Computed values

Within r2SCAN meta-GGA, orthorhombic LaIrAlSi (Cmcm) is found to have a formation energy of -0.9 eV per atom.
tetragonal Zr2CuSb3 (P-4m2) was studied in r²SCAN+rVV10, where its volume equals 22 Å³ per atom. Experiment gives Zr2CuSb3 (P-4m2) a volume of 22.51 Å³/atom (diffraction).
Within r²SCAN+D3(BJ), a 2D sheet of tetragonal Ge2CO2 (I-4m2) (3 layers) is found to have a cleavage energy of 0.5 J/m².
Pd2ZrSi2 (I4/mmm) was studied in GGA-PBEsol, where its elastic constant C33 equals 285.1 GPa, its elastic constant C44 equals 66.10 GPa, its Poisson's ratio (Hill average) equals 0.346, its longitudinal speed of sound in a polycrystal equals 5.787 km/s, its transverse speed of sound in a polycrystal equals 2.807 km/s and its elastic Debye temperature equals 376.2 K.
Within r2SCAN meta-GGA, GaAlP2 (P3m1) (-3% uniaxial strain along [11-20], other dimensions held) is found to have an energy relative to the unstrained cell of 10.04 meV/atom and a uniaxial stress, positive in tension of -5.372 GPa.
Within DFT-LDA, MgZnO2 (P3m1) (+4.5% uniaxial strain along [0001], other dimensions held) is found to have a mean electron effective mass of 0.24 electron masses.
orthorhombic Ba2PtH6 (Cmce) was studied in r2SCAN meta-GGA, where its electronic permittivity by r2SCAN equals 5.70.
Within GGA-PBEsol, rock-salt BaTe (Fm-3m) is found to have a volume of 42 Å³ per atom. Experimentally, it has a volume of 42.62 Å³/atom (diffraction).
Within r2SCAN meta-GGA, orthorhombic NaBaFe4As4 (Cmmm) is found to have a largest atomic moment of 2.90 μB, a magnetisation of 0.00 T, a size of the spin polarisation at Fermi level of 0.0 % and a lead of parallel spins over the best other order of -250 meV per magnetic atom.
Within r2SCAN meta-GGA, cubic Na2LiHg (F-43m) is found to have a formation energy of -0.1 eV per atom.
Within r2SCAN meta-GGA, rhombohedral Pt4Sn6Sb3Te3 (R3) (wavelength: 633, thickness: 10) is found to have a chroma C* of 1, a share of sunlight that a flat surface absorbs of 48 %, a share of daylight that a film 10 nm thick passes of 17 % and a width of the hyperbolic range of photon energy of 0.00 eV.
Within r²SCAN+U, Fe2SiO4F (C2/c) is found to have a largest altermagnetic splitting of 0.72 eV, a mean altermagnetic splitting of 0.260 eV and a lead of the best altermagnetic order over the best other of 8.4 meV per magnetic atom.
cubic CsTaCl6 (F-43m) was studied in HSE06 hybrid DFT, where its calculated least direct gap equals 3.98 eV.
rhombohedral MnSn(BO3)2 (R-3) (double counting: following, kelvin: 600) was studied in PBEsol+DMFT at 600 K, paramagnetic, where its gap of the paramagnet by DMFT equals 4.0 eV, its paramagnet's largest lasting local moment along one axis by DMFT equals 4.9 μB and its largest instantaneous local moment along one axis by DMFT equals 4.89 μB.
monoclinic Na3AgFe2O6 (C2/m) was studied in r²SCAN+U, where its calculated least direct gap equals 0.97 eV.
tetragonal TaVTe (P4/nmm) was studied in GGA-PBE, where its net magnetic moment equals 0.0 μB per atom.
monoclinic Tl2CuBeF6 (C2/c) was studied in r2SCAN meta-GGA, where its calculated band gap equals 1.7 eV.
Within r2SCAN meta-GGA, monoclinic RbMn2FeS4 (P2) is found to have a formation energy of -1.0 eV per atom.
orthorhombic Na2BeZnP2 (Ibam) was studied in HSE06 hybrid DFT, where its calculated band gap equals 2.1 eV.
Within HSE06 hybrid DFT, rhombohedral Cs2Ta3ReO12 (R3m) is found to have a calculated least direct gap of 3.49 eV and a density of 6.93 g/cm³.
tetragonal ordered CdTe0.5Se0.5 (I-42d) was studied in r2SCAN meta-GGA, where its net magnetic moment equals 0.0 μB per atom.
Within mBJ, CuAu-ordered In0.5Ga0.5P (P-4m2) is found to have a mean electron effective mass of 0.16 electron masses. Experimentally, In0.5Ga0.5P (alloy, F-43m) has an electron mass of 0.092 m_e (film, optically detected cyclotron resonance).
Within GGA-PBEsol, β-MoB (Cmcm) is found to have a resistivity at 300 K of 13 μΩ cm. Measurements on it find a resistivity of 25 μΩ cm (β, 298 K).
Within r2SCAN meta-GGA, Lu2Ag (I4/mmm) is found to have a formation energy of -0.2 eV per atom.